Calculated properties

RbKNb2O6 [Cm]
functional: r2SCAN, harmonic
ratio of the lowest phonon gap's upper edge to its lower (1 if there is no gap) by r2SCAN: 1.05
zero-point energy by r2SCAN: 60.9 meV per atom
vibrational entropy at 298 K by r2SCAN: 209 J/(mol K)

WMo2 [I4/mmm]
functional: PET-OMAD-S (machine-learned potential)
lowest optical phonon at the zone centre (negative if imaginary): 155.6 cm⁻¹
mean linear thermal expansion coefficient at 300 K: 5.338 10⁻⁶/K
thermal expansion coefficient across the c axis at 300 K: 5.274 10⁻⁶/K
thermal expansion coefficient along the c axis at 300 K: 5.464 10⁻⁶/K
mean Grüneisen parameter at 300 K: 1.737
heat capacity at constant pressure at 300 K: 70.71 J/(mol K)

InAl₂P₂As [P3m1]
functional: PET-OMAD-S (machine-learned potential)
lowest optical phonon at the zone centre (negative if imaginary): 53.63 cm⁻¹
mean linear thermal expansion coefficient at 300 K: 3.433 10⁻⁶/K
thermal expansion coefficient across the c axis at 300 K: 4.027 10⁻⁶/K
thermal expansion coefficient along the c axis at 300 K: 2.244 10⁻⁶/K
mean Grüneisen parameter at 300 K: 0.459
heat capacity at constant pressure at 300 K: 131.88 J/(mol K)

Hf2TiC3 [P-3m1]
functional: PBEsol
entropy at 298.15 K: 103.20 J/(mol K)

AlB2-type YB2 [P6/mmm]
functional: PBEsol
mean linear thermal expansion coefficient at 300 K: 5.873 10⁻⁶/K
mean Grüneisen parameter at 300 K: 1.198
heat capacity at constant pressure at 300 K: 54.66 J/(mol K)
entropy at 298.15 K: 45.69 J/(mol K)
measured: linear thermal expansion coefficient 9.4 10⁻⁶/K (AlB2 type, along a, 293 to 873 K)

LiAuGa [P6₃/mmc]
functional: PBEsol, quasi-harmonic to first order, at constant pressure, with the electrons' part, if any
heat capacity at constant pressure at 300 K by PBEsol: 72.9 J/(mol K)

Ba₃TaCuAs₄ [P2₁2₁2₁], temperature: 300
functional: self-consistent phonons (a learned potential corrected by r2SCAN, on DFT's structure as the potential relaxed it when warm)
vibrational free energy at 300 K by SCPH in a potential corrected to r2SCAN: -51.7 meV per atom
vibrational entropy at 300 K by SCPH in a potential corrected to r2SCAN: 382.5 J/(mol K)
temperature from which it is stable by SCPH in a potential corrected to r2SCAN: 0.0 K
anharmonicity σ, without zero-point motion, at 300 K by SCPH in a potential corrected to r2SCAN: 0.23

monoclinic lanthanum orthoniobate (LaNbO4)
functional: PET-OMAD-S (machine-learned potential)
lowest optical phonon at the zone centre (negative if imaginary): 82.52 cm⁻¹
mean linear thermal expansion coefficient at 300 K: 7.003 10⁻⁶/K
mean Grüneisen parameter at 300 K: 1.021
heat capacity at constant pressure at 300 K: 120.90 J/(mol K)
entropy at 298.15 K: 137.58 J/(mol K)
measured: linear thermal expansion coefficient 17.3 10⁻⁶/K (fergusonite, 298 to 773 K, undoped, from unit cell expansion, HT-XRD)

Zn₂NiGeO₅ [Cm]
functional: PET-OMat, quasi-harmonic to first order, at constant pressure (on a structure that the potential relaxed and DFT didn't)
heat capacity at constant pressure at 300 K by a learned potential: 184.5 J/(mol K)

2H-CuFeO2 [P63/mmc]
functional: harmonic phonons (r2SCAN+U, with PBE+U's Born charges)
vibrational entropy at 298 K by r2SCAN+U: 87.2 J/(mol K)
lowest phonon among the waves that double the cell (negative if imaginary) by r2SCAN+U: 31 cm⁻¹
ratio of the lowest phonon gap's upper edge to its lower (1 if there is no gap) by r2SCAN+U: 1.14
highest phonon at Γ without the LO shift by r2SCAN+U: 728 cm⁻¹
most imaginary phonon (negative, or 0 if there is none) by r2SCAN+U: 0 cm⁻¹
lowest optical phonon at Γ (negative if imaginary) by r2SCAN+U: 51 cm⁻¹
measured: CuFeO2 (R-3m): standard entropy 88.88 J/(mol K) (298 K); CuFeO2 (delafossite 3R rhombohedral, R-3m): highest zone-centre phonon 692 cm⁻¹ (single crystal, 300 K, polarized micro-Raman)

rock-salt sodium fluoride (NaF)
functional: PBE
mean linear thermal expansion coefficient at 300 K: 33.82 10⁻⁶/K
mean Grüneisen parameter at 300 K: 1.578
heat capacity at constant pressure at 300 K: 47.78 J/(mol K)
entropy at 298.15 K: 53.60 J/(mol K)
measured: linear thermal expansion coefficient 36 10⁻⁶/K (293 K), Grüneisen parameter 1.72 (298.15 K, thermodynamic), heat capacity 46.8 J/(mol K) (298 K), standard entropy 50.2 J/(mol K) (298 K)

La₂Al₂I [P6₃/mmc]
functional: PBEsol, quasi-harmonic to first order, at constant pressure
heat capacity at constant pressure at 300 K by PBEsol: 120.5 J/(mol K)